DFT results

Formula, System, experiment, Method, Remark, Highest-frequency Γ mode without LO–TO splitting [cm-1]
cubic indium mononitride, under 7.5 GPa, "InN (F-43m): highest zone-centre phonon 457 cm⁻¹ (film, Raman scattering)", PBEsol, without LO-TO splitting, 488